bilayer with tin monoxide on top of platinum diselenide / HSE06 with r2SCAN's spin-orbit shift / computed band gap E_g of the bottom layer: 1.74 eV / computed band gap E_g of the top layer: 3.96 eV
Ti2GeC (R3m, #160) / DFT-LDA / volume: 12.7 A^3/atom
AlZn4 (I4/m, #87) / r2SCAN meta-GGA / L*: 93 / CIE 1976 a* coordinate: 10 / yellowness (b*): 6 / chroma in the CIE L*a*b* colour space: 11
Ba2SrS3 (Immm) / GGA-PBEsol / hole effective mass (harmonic mean over directions): 0.537 m₀ / G_Hill: 28.06 GPa / VRH Young's modulus: 70.52 GPa / VRH Poisson's ratio: 0.256 / isotropic aggregate V_P: 4.511 km/s
NiBiO4 (I4_1md, #109) / HSE06 hybrid DFT / computed electronic band gap: 1.00 eV
RhNiTi4 (P4/mmm, #123) / HSE06 hybrid DFT / computed electronic band gap: 0.00 eV
In6NP3As2 (Pm, #6) / MACE-MPA-0+D3(BJ) (machine-learned potential) / bulk elastic modulus: 70 GPa
Ti3Al (P63/mmc), +2.4% biaxial strain in the (10-10) plane, other dimensions held / r2SCAN-L / E(ε) − E(0): 14.71 meV per atom / average in-plane stress (σ_xx + σ_yy)/2 (tensile > 0): 6.247 GPa
PtSn3SSe7 (Cm, #8) / r2SCAN+rVV10 / hole effective mass (harmonic mean over directions): 0.600 m₀ / G_Hill: 21.83 GPa / VRH Young's modulus: 54.39 GPa / VRH Poisson's ratio: 0.245
hexagonal zinc oxide (10-10) on top of orthorhombic magnesium silicon nitride (100) / r2SCAN+rVV10 with HSE06 band edges / valence band offset ΔE_v (positive if lower in the substrate): -0.687 eV / conduction band offset ΔE_c (positive if lower in the substrate): -3.75 eV
MoIn2O6 (P4_2/mnm, #136), V_O defect, Wyck. 4f, x/a = 0.28, y/b = 0.28, z/c = 0 / r2SCAN with HSE06 band edges (remark: further charges may be stable) / emission FWHM at 300 K for hole capture in charge state +1: 0.56 eV
monoclinic TaLaO4, Ge_Ta defect / r2SCAN, against HSE06's band edges / donor level below the CBM: 3.81 eV / defect acceptor level above the valence band edge: 1.22 eV / depth of the deepest CTL from the closest band edge: 1.22 eV
Bi2HoO4I (P4/mmm, #123), evaluated at temperature T = 600 K / r2SCAN meta-GGA / Λ_median of heat-carrying phonons: 6.6 nm / median v_g (heat carriers): 2.0 km/s / median τ of heat-carrying phonons: 4.0 ps
Zn4KP3 (R-3m, #166), P_Zn defect, Wyckoff position 6c at (0, 0, 0.41) / HSE06 hybrid DFT / (3+/+) charge transition level above the VBM: 0.18 eV / (3+/+) charge transition level below the CBM: 1.01 eV
Fe3NiSr4O12 (Im-3m, #229) / r2SCAN+U / Sr 4d partial density of states at the Fermi level per eV per Sr atom: 0.010 / Ni 3d partial density of states at the Fermi level per eV per Ni atom: 0.16 / Fe 3d partial density of states at the Fermi level per eV per Fe atom: 0.088 / O 2p partial density of states at the Fermi level per eV per O atom: 0.32
HgZnSe2 (Pna21), Zn vacancy / r2SCAN+rVV10 with HSE06 band edges / ZPL (e⁻ capture at q = +2): 0.54 eV / E_rel (e⁻ capture at q = +2): 0.86 eV / mean phonon energy E_ph for capture of an electron by the +2 charge state: 13 meV / S (Huang–Rhys, lower bound) for e⁻ capture at q = +2: 63.8 / classical barrier for electron capture by multiphonon emission at a center of charge +2: 0.03 eV
GaScY (Pnma, #62) / r2SCAN meta-GGA / occupation n_4p per Ga atom: 2.8 / E_F-referenced center of mass of the occupied Ga 4p partial DOS: -1.42 eV
RbKTl2BrCl3 (Pm) / HSE06 hybrid DFT / crystal density: 4.181 g/cm³ / average distance from each atom to its closest neighbor: 3.249 angstrom / a-axis length: 8.077 angstrom / b-axis length: 4.650 angstrom / unit-cell parameter c: 8.078 angstrom / conventional unit cell angle β: 109.6 °
HfTl2Se3 (P2_1/m, #11), Al_Hf defect, at the allowed chemical potentials that minimize its formation energy / r2SCAN+rVV10 with HSE06 band edges / energy of formation for net charge 0 with the electron chemical potential at the VBM: 0.66 eV / energy of formation for net charge -1 with the electron chemical potential at the VBM: 0.67 eV
C4H10CoKN2O7 (P2/c, #13) / r2SCAN+U+rVV10 / E above hull: 80 meV per atom / crystal density: 2.06 g/cm³
InCuSiSe4 (I-4, #82) / r2SCAN meta-GGA / formation energy from the elements: -0.54 eV atom⁻¹
I4/mmm BaO2(001) on R-3 CaPtF6(11-20) / r2SCAN+rVV10 / ideal work of separation: 0.63 J/m2 / shortest distance across the interface: 2.23 angstrom / potential step due to the interface dipole: -1.50 eV
ZnAg2SiSe4 (Pc, #7) / GGA-PBEsol / volume: 23.5 A^3/atom
PbSnCaSrTe4 (P2/m, #10) / GLLB-SC / hole effective mass (harmonic mean over directions): 0.367 m₀
AuNpO8Te2 (C2/m, #12) / r2SCAN+rVV10 / closest Np–O contact distance: 1.76 angstrom / closest Te–O contact distance: 1.87 angstrom / closest Au–O contact distance: 2.03 angstrom
rhombohedral strontium cyanamide (01-12) on top of cubic silicon(110), lattice match 2 / r2SCAN+rVV10 with HSE06 band edges / valence band offset ΔE_v (positive if lower in the substrate): -3.15 eV / conduction band offset ΔE_c (positive if lower in the substrate): 0.142 eV
TlSbSe2 (P2_1/m, #11) / r2SCAN+rVV10 / volume: 28.1 A^3/atom; vs experimental value: TlSbSe2 (Cmmm): volume = 28.21 Å³/atom (diffraction)
TiW2O6 (P-6m2, #187) / MS1 (remark: doubtful: it includes the strain energy of another functional's geometry) / formation energy from the elements: -2.08 eV atom⁻¹
ordered Sn0.5Ge0.25Si0.25 (P3m1, #156) / r2SCAN meta-GGA / volume: 28.0 A^3/atom
TiTa3Nb4 (P4/mmm) / r2SCAN meta-GGA / Nb quadrupolar coupling magnitude: 17.2 MHz / position of the highest-frequency peak in the niobium NQR spectrum: 2.63 MHz
Ba2Ti2F11 (P3221) / r2SCAN+U shifted to the HSE06 gap / computed E_onset − E_g: 0.00 eV / photon energy hν at the 10 per micron onset of direct absorption: 0.50 eV / α_direct at λ = 589 nm: 0.00 per μm
Sr3GeAs4 (Pnma) / HSE06 hybrid DFT / computed electronic band gap: 1.19 eV